Computed values

| compound | space group | theory | result | measured |
|---|---|---|---|---|
| LiCrPO4 | P21/m | r2SCAN+U shifted to the HSE06 gap | refractive index at long wavelengths 1.71; electronic permittivity 2.92; refractive index at 589 nm 1.73; birefringence at long wavelengths 0.025; birefringence at 589 nm 0.029; Abbe number 52 | - |
| RbAl3P6O20 | C2221 | r2SCAN shifted to the HSE06 gap | refractive index at long wavelengths 1.55; electronic permittivity 2.40; refractive index at 589 nm 1.56; birefringence at long wavelengths 0.006; birefringence at 589 nm 0.006; Abbe number 91 | - |
| 8H-SiC | - | r2SCAN shifted to the HSE06 gap | refractive index at long wavelengths 2.50; electronic permittivity 6.23; refractive index at 589 nm 2.57; birefringence at long wavelengths 0.027; birefringence at 589 nm 0.033; Abbe number 31 | SiC (3C, F-43m): electronic permittivity = 6.38 (298 K); SiC (8-layer polytype, P63mc): size of the birefringence = 0.0377 (doped, at 584 nm, interference fringes in a prism); SiC (phase not stated): refractive index = 2.68 (average index) |
| GaAlP2 | I-42d | r2SCAN shifted to the HSE06 gap | refractive index at long wavelengths 2.84; electronic permittivity 8.05; refractive index at 589 nm 3.06; birefringence at long wavelengths 0.003; birefringence at 589 nm 0.005; onset of direct absorption at 1 per μm 3.37 eV | - |
| C6H12ClNO2 | P21 | r2SCAN+rVV10 shifted to the HSE06 gap | refractive index at long wavelengths 1.60; electronic permittivity 2.56; refractive index at 589 nm 1.61; birefringence at long wavelengths 0.050; birefringence at 589 nm 0.052; Abbe number 64 | - |
| Rb2TeS4 | C2/m, monoclinic | r2SCAN+rVV10 shifted to the HSE06 gap | refractive index at long wavelengths 2.48; electronic permittivity 6.16; refractive index at 589 nm 2.87; birefringence at long wavelengths 0.667; birefringence at 589 nm 1.027; onset of direct absorption at 1 per μm 2.47 eV | - |
| C19H18N2 | P-1, triclinic | r2SCAN+rVV10 shifted to the HSE06 gap | refractive index at long wavelengths 1.89; electronic permittivity 3.56; refractive index at 589 nm 2.01; birefringence at long wavelengths 0.604; birefringence at 589 nm 0.797; onset of direct absorption at 1 per μm 3.23 eV | - |
| C5H7CdCl2NO2 | P212121 | r2SCAN+rVV10 shifted to the HSE06 gap | refractive index at long wavelengths 1.74; electronic permittivity 3.01; refractive index at 589 nm 1.78; birefringence at long wavelengths 0.263; birefringence at 589 nm 0.298; Abbe number 25 | - |
| DyTbCl3 | C2/m, monoclinic | r2SCAN+rVV10 shifted to the HSE06 gap | refractive index at long wavelengths 2.70; electronic permittivity 7.27; refractive index at 589 nm 2.92; birefringence at long wavelengths 0.185; birefringence at 589 nm 1.947; onset of direct absorption at 1 per μm 1.38 eV | - |
| Ta2CrO5N | Cm, monoclinic | r2SCAN+U shifted to the HSE06 gap | refractive index at long wavelengths 2.38; electronic permittivity 5.64; refractive index at 589 nm 2.48; birefringence at long wavelengths 0.298; birefringence at 589 nm 0.346; Abbe number 18 | - |
| SrCoP2O8 | P-1, triclinic | r2SCAN+U shifted to the HSE06 gap | refractive index at long wavelengths 2.42; electronic permittivity 5.88; refractive index at 589 nm 1.80; birefringence at long wavelengths 1.171; birefringence at 589 nm 0.744; onset of direct absorption at 1 per μm 1.10 eV | - |
| TiBa2Se5 | P2_1/c, monoclinic | r2SCAN+rVV10 shifted to the HSE06 gap | refractive index at long wavelengths 2.70; electronic permittivity 7.29; refractive index at 589 nm 3.19; birefringence at long wavelengths 0.268; birefringence at 589 nm 0.593; onset of direct absorption at 1 per μm 2.33 eV | - |
| PuBiK2O6 | Fm-3m, cubic | r2SCAN shifted to the HSE06 gap | refractive index at long wavelengths 2.60; electronic permittivity 6.75; refractive index at 589 nm 3.09; onset of direct absorption at 1 per μm 2.22 eV; theoretical onset above band gap 0.29 eV; onset of direct absorption at 10 per μm 2.71 eV | - |
| VAgCeO5 | C2/c, monoclinic | r2SCAN shifted to the HSE06 gap | refractive index at long wavelengths 2.07; electronic permittivity 4.27; refractive index at 589 nm 2.16; birefringence at long wavelengths 0.153; birefringence at 589 nm 0.170; Abbe number 14 | - |
| Ir2EuBa7O12 | R32, rhombohedral | r2SCAN shifted to the HSE06 gap | refractive index at long wavelengths 2.47; electronic permittivity 6.09; refractive index at 589 nm 1.57; birefringence at long wavelengths 0.354; birefringence at 589 nm 1.480; onset of direct absorption at 1 per μm 1.18 eV | - |
| Cu2HfSe3 | C2/m | r2SCAN shifted to the HSE06 gap | refractive index at long wavelengths 3.01; electronic permittivity 9.04; refractive index at 589 nm 3.50; birefringence at long wavelengths 0.124; birefringence at 589 nm 0.274; onset of direct absorption at 1 per μm 1.63 eV | - |